First-principles data

formula	symmetry	theory	result	expt.
Bi3SbO7	P-1, no. 2	r²SCAN	rate of change of the band gap with pressure -16.2 meV/GPa; calculated change in band gap per unit volumetric strain 1.23 eV; bulk modulus B 76.0 GPa	-
AgRhSnS4	Imma, no. 74	r²SCAN	rate of change of the band gap with pressure 11.1 meV/GPa; calculated change in band gap per unit volumetric strain -0.97 eV; calculated hydrostatic deformation potential of the lowest direct gap (dE/d ln V) -1.39 eV; bulk modulus B 87.2 GPa	-
6H-SrMnO3	-	r2SCAN+U	rate of change of the band gap with pressure 23.0 meV/GPa; calculated change in band gap per unit volumetric strain -3.59 eV; calculated hydrostatic deformation potential of the lowest direct gap (dE/d ln V) -3.59 eV; log-log slope of magnetic moment versus volume 0.43; bulk modulus B 156 GPa	bulk modulus = 143.7 GPa (6-layer polytype, powder, synchrotron XRD in diamond anvil cell)
Ca4MnN4	P-1, no. 2	r²SCAN	rate of change of the band gap with pressure -19.4 meV/GPa; calculated change in band gap per unit volumetric strain 1.79 eV; calculated hydrostatic deformation potential of the lowest direct gap (dE/d ln V) 1.93 eV; log-log slope of magnetic moment versus volume 0.43; bulk modulus B 92.3 GPa	-
Cs2KCrH6	Fm-3m	r²SCAN	rate of change of the band gap with pressure 71.1 meV/GPa; calculated change in band gap per unit volumetric strain -1.59 eV; calculated hydrostatic deformation potential of the lowest direct gap (dE/d ln V) -1.71 eV; log-log slope of magnetic moment versus volume 0.11; bulk modulus B 22.4 GPa	-
LiFeSiO4	Pc, no. 7	r2SCAN+U	rate of change of the band gap with pressure 20.9 meV/GPa; calculated change in band gap per unit volumetric strain -1.22 eV; calculated hydrostatic deformation potential of the lowest direct gap (dE/d ln V) -1.29 eV; log-log slope of magnetic moment versus volume 0.02; bulk modulus B 58.2 GPa	-
CaB2TeO6	R-3	r²SCAN	rate of change of the band gap with pressure 10.7 meV/GPa; calculated change in band gap per unit volumetric strain -1.19 eV; calculated hydrostatic deformation potential of the lowest direct gap (dE/d ln V) -1.15 eV; bulk modulus B 112 GPa	-
Rb2NaMoF6	Fm-3m, no. 225	r2SCAN+U	rate of change of the band gap with pressure 77.9 meV/GPa; calculated change in band gap per unit volumetric strain -3.58 eV; calculated hydrostatic deformation potential of the lowest direct gap (dE/d ln V) -4.12 eV; log-log slope of magnetic moment versus volume 0.01; bulk modulus B 46.0 GPa	-
Li3RhF6	R-3, no. 148	r²SCAN	rate of change of the band gap with pressure 22.2 meV/GPa; calculated change in band gap per unit volumetric strain -1.26 eV; calculated hydrostatic deformation potential of the lowest direct gap (dE/d ln V) -0.96 eV; bulk modulus B 56.6 GPa	-
BaCuF4	Cmc21	r²SCAN	rate of change of the band gap with pressure -13.3 meV/GPa; calculated change in band gap per unit volumetric strain 0.81 eV; calculated hydrostatic deformation potential of the lowest direct gap (dE/d ln V) 0.66 eV; log-log slope of magnetic moment versus volume 0.16; bulk modulus B 60.9 GPa	-
alpha-Sr2V2O7	-	r²SCAN	rate of change of the band gap with pressure 23.8 meV/GPa; calculated change in band gap per unit volumetric strain -1.33 eV; calculated hydrostatic deformation potential of the lowest direct gap (dE/d ln V) -0.97 eV; bulk modulus B 56.0 GPa	-
BaCu2SiSe3S	P1, no. 1	r2SCAN+rVV10	rate of change of the band gap with pressure 4.7 meV/GPa; calculated change in band gap per unit volumetric strain -0.18 eV; calculated hydrostatic deformation potential of the lowest direct gap (dE/d ln V) -0.18 eV; bulk modulus B 37.7 GPa	-
BaCrF5	P212121, no. 19	r2SCAN+U	rate of change of the band gap with pressure 16.9 meV/GPa; calculated change in band gap per unit volumetric strain -0.79 eV; calculated hydrostatic deformation potential of the lowest direct gap (dE/d ln V) -0.75 eV; log-log slope of magnetic moment versus volume 0.02; bulk modulus B 47.0 GPa	-
Zr3Pd4Sb4	I-42m, no. 121	r²SCAN	rate of change of the band gap with pressure 12.5 meV/GPa; calculated change in band gap per unit volumetric strain -1.39 eV; calculated hydrostatic deformation potential of the lowest direct gap (dE/d ln V) -0.53 eV; bulk modulus B 111 GPa	-
TlGdSe2	R-3m, no. 166	r2SCAN+rVV10	rate of change of the band gap with pressure -71.8 meV/GPa; calculated change in band gap per unit volumetric strain 3.22 eV; calculated hydrostatic deformation potential of the lowest direct gap (dE/d ln V) 4.70 eV; log-log slope of magnetic moment versus volume 0.00; bulk modulus B 44.8 GPa	-
BaLa4Cu5O12	P4/m	r²SCAN	rate of change of the band gap with pressure -12.4 meV/GPa; calculated change in band gap per unit volumetric strain 1.61 eV; calculated hydrostatic deformation potential of the lowest direct gap (dE/d ln V) 1.53 eV; log-log slope of magnetic moment versus volume 0.67; bulk modulus B 130 GPa	-